DFT results

With HSE, we obtain for CsCu2GeF8 (C2/m) a calculated VBM–CBM gap of 0.6 eV.
Calculations on L10 NiFe (P4/mmm) (applied [001]–[110] shear of +4.5%) with r²SCAN+SOC yield a calculated VBM–CBM gap of 0.0 eV.
With evGW@r²SCAN, we obtain for Ti3GeO8 (Pmmm) (constrained to the Sn3GeO8 lattice) a calculated VBM–CBM gap of 2.8 eV.
With r²SCAN+rVV10, we obtain for KYS2 (R-3m) a calculated VBM–CBM gap of 2.7 eV. Experimentally, KYS2 (R-3m) has a band gap of 4.01 eV (doped, band edge in photoluminescence excitation).
Calculations on TiNiGe (Pnma) (under uniaxial strain of -1% in the [010] direction) with r²SCAN+rVV10 yield a calculated VBM–CBM gap of 0.0 eV.
Calculations on Cd2OSe (P4/nmm) with r²SCAN (remark: doubtful: the gap is so narrow that the bands may be crossed or inverted) yield a calculated VBM–CBM gap of 0.1 eV.
Calculations on Mg3Sc4Ta (P4/mmm) with HSE yield a calculated VBM–CBM gap of 0.0 eV.
With HSE, we obtain for Mn2V3O8 (C2/m) a calculated VBM–CBM gap of 2.5 eV.
With HSE, we obtain for Ba7Sr6Hg(O2)14 (P1) a calculated VBM–CBM gap of 3.3 eV.
Calculations on BeTe (P-3m1) with DFT-LDA yield a calculated VBM–CBM gap of 1.7 eV. Experiment gives BeTe (zinc blende, F-43m) a band gap of 2.8 eV (300 K, indirect, optical reflection).
Calculations on Al4NPAs2 (P3m1) (constrained to the Ga4NPAs2 lattice) with DFT-LDA yield a calculated VBM–CBM gap of 0.0 eV.
With HSE, we obtain for a (001)-oriented CsRb4I5 surface (Immm) (13.0 Å slab) a calculated VBM–CBM gap of 4.3 eV.
With MN15, we obtain for CdZn3Te2Se2 (Pmm2) a calculated VBM–CBM gap of 2.6 eV.
Calculations on TiCoCu4 (F-43m) with MS1 yield a calculated VBM–CBM gap of 0.0 eV.
Calculations on Ti2V2Co (I4/mmm) with r²SCAN yield a calculated VBM–CBM gap of 0.0 eV.
Calculations on RbAcMo2O7 (P4/mmm) with HSE yield a calculated VBM–CBM gap of 1.8 eV.
With r²SCAN, we obtain for LiSc4AlSe8 (F-43m) a calculated VBM–CBM gap of 1.0 eV.
Calculations on RbTlCaF4 (I4mm) with HSE yield a calculated VBM–CBM gap of 5.5 eV.
Calculations on Ba3Ti2O7 (Imm2) ((010) biaxial strain, ε = -1%) with r²SCAN yield a calculated VBM–CBM gap of 2.4 eV.
With HSE06+D3, we obtain for Cu2MgTe2 (R-3m) a calculated VBM–CBM gap of 1.5 eV.
With r²SCAN, we obtain for Ti2ON2 (P1) a calculated VBM–CBM gap of 1.3 eV.
With r²SCAN+rVV10, we obtain for K2PbZrS4 (P2/m) a calculated VBM–CBM gap of 0.7 eV.
Calculations on Cu3Mn3S8 (R-3m) with HSE yield a calculated VBM–CBM gap of 0.0 eV.
With HSE, we obtain for Ca2AlTiSi2O9F (P-1) a calculated VBM–CBM gap of 4.9 eV.
With MS0, we obtain for Ga2AsTe (P63/mmc) a calculated VBM–CBM gap of 0.0 eV.
Calculations on InAl2BN4 (P-42m) (at 7.5 GPa) with r²SCAN50 yield a calculated VBM–CBM gap of 6.5 eV.
Calculations on RbTlMgSnO4 (I-4) with HSE yield a calculated VBM–CBM gap of 4.1 eV.
Calculations on a (10-10)-oriented La2RuIr3 surface (P6_3/mmc) (14.1 Å slab) with HSE yield a calculated VBM–CBM gap of 0.0 eV.
With HSE, we obtain for ZrSn(PO4)2 (C2/m) a calculated VBM–CBM gap of 4.9 eV.
Calculations on Bi3SbTe6 (P2_1/m) with r²SCAN+rVV10 yield a calculated VBM–CBM gap of 0.8 eV.
Calculations on SrAu2F8 (I-4) with HSE yield a calculated VBM–CBM gap of 4.7 eV.
Calculations on ZrCrP (Pnma) with r²SCAN yield a calculated VBM–CBM gap of 0.0 eV.